Simulation summary

| compound | space group | case | experiment | functional | remark | result |
|---|---|---|---|---|---|---|
| tetragonal BeIr5Mg2B2 | P4/mbm | - | - | r²SCAN | - | optical reflectivity R at 450 nm 40 %; optical reflectivity R at 550 nm 42 %; optical reflectivity R at 633 nm 48 %; optical reflectivity R at 650 nm 49 % |
| monoclinic CH3O3PSn | P21/c | - | - | r2SCAN and r2SCAN+rVV10 | - | highest polar longitudinal optical phonon frequency 3118 cm^-1 |
| Fm-3m RbCl(100) on I4/mmm Ca4Sb2O(001), fit 2 | - | - | - | r2SCAN+rVV10 | - | work of separation (WoS) 0.248 J/m^2; shortest distance across the interface 2.92 Å; interface dipole barrier -1.36 eV |
| tetragonal Sn6Ir4Zr | I-42m | - | - | SOGGA | doubtful: it includes the strain energy of another functional's geometry | E_form -0.31 eV per atom |
| tetragonal Cu2CeRbF8 | I422 | - | - | HSE06 | - | theoretical minimum direct energy gap 1.88 eV |
| orthorhombic Lu2Sr2O5 | Pbam | - | - | r²SCAN | - | volume per atom 15.0 Å³/atom |
| tetragonal VTaTiO6 | P42nm | - | - | r2SCAN+U | - | absolute local spin moment on V including SOC 1.52 μB |
| tetragonal NbYSi | P4/nmm | - | - | HISS | - | lowest optical phonon frequency at Γ (imaginary shown as negative) 130.4 cm^-1 |
| rhombohedral Ga3Al5As4Bi4 | R3m | - | - | r2SCAN+D3(BJ) | doubtful: it includes the strain energy of another functional's geometry | E_form -0.17 eV per atom |
| Ca2Br3Cl | P-3m1 | - | - | r2SCAN+rVV10 | - | DOS effective mass md* of the conduction band 1.9 m_0; effective density of states for electrons at room temperature 6.6e+19 per cm³; energy of the next conduction band above the lowest one 0.00 eV; mh* 1.4 m_0; hole density-of-states effective mass 1.8 m_0; VB effective density of states at room temperature 6e+19 per cm³ |
| monoclinic VScCa2O6 | P21/c | - | - | r²SCAN | - | occupation n_3d per Sc atom 1.2; occupied Sc 3d band center relative to the valence band maximum -2.43 eV; occupation n_3d per V atom 2.8; occupied V 3d band center relative to the valence band maximum -3.48 eV; occupation n_2p per O atom 5.0; occupied O 2p band center relative to the valence band maximum -1.87 eV |
| triclinic C30H44N2O4 | P-1 | - | - | r2SCAN+rVV10 | - | mean C Bader volume 8.9 Å^3; mean H Bader volume 6.6 Å^3; mean O Bader volume 15.3 Å^3; mean N Bader volume 13.4 Å^3 |
| orthorhombic Ti2SSe3 | Pmm2 | on the lattice of V2SSe3 | - | rVV10 | - | average nearest-neighbor distance 2.512 Å; average distance from the Ti site to its 6 nearest neighbors 2.524 Å |
| triclinic PbAlO2H2F3 | P-1 | - | refractive index 1.629 (artroeite, single crystal, at 589 nm, least principal value) | r2SCAN and r2SCAN+rVV10 | - | electronic part of the relative permittivity (εel) 2.86; phonon contribution to the static permittivity 8.32; index of refraction (n) 1.69; birefringence Δn 0.046; below-gap reflectance 0.066; optical polarizability 8.85 Å³ per formula unit |
| orthorhombic SbSBr | Pnma | - | - | diffusion Monte Carlo on cohesion (with LDA's fixed nodes, against r2SCAN+rVV10) | - | DMC correction to the cohesive energy -0.19 eV per atom |
| tetragonal Al2GaNi3 | P4/mmm | - | - | r²SCAN | - | ε″ (interband, 3 eV) 11; ε″ (interband, 5 eV) 7.9 |
| tetragonal CaB2F8 | I-4m2 | ion: Mn2+ | - | a hybrid's calculation of manganese's light (HSE06 ΔSCF on r2SCAN+U's structure, scaled to measurement) | - | photon energy of Mn(II) emission 2.74 eV |
| In2VO5 | Pna21 | - | In2VO5 (Pnma): density 6.52 g/cm³ (single crystal, measured density) | r2SCAN+U | - | energy above the convex hull 0.0 meV atom⁻¹; mass per unit volume 6.39 g/cm³ |
| tetragonal Pt8Ti | I4/mmm | at 300 K | - | r²SCAN | - | size of cubic forces relative to harmonic forces in per cent for classical thermal motion 16; percentage contribution of four-phonon processes to the scattering of heat-carrying phonons 6 |
| cubic Co2LiS4 | Fd-3m | - | - | r²SCAN | - | shear modulus 11 GPa; Young's modulus 32 GPa |
| IrMn | P4/mmm | +2.4% shear strain between [110] and [001] | - | r²SCAN | - | magnetization M 0.00 μ_B/atom |
| ZrGe2O6 | C2/c | Sb on Ge's site | - | HSE06 | - | ε(+/−) − Ev 3.52 eV; Ec − ε(+/−) 2.53 eV |
| monoclinic YNaCl4 | P2/c | - | - | HSE06 | - | theoretical minimum direct energy gap 6.13 eV; theoretical Eg (with SOC) 6.04 eV |
| tetragonal Ta5Se2 | I4/mmm | - | - | r2SCAN+rVV10 | - | ε″ (interband, 3 eV) 11; ε″ (interband, 5 eV) 13 |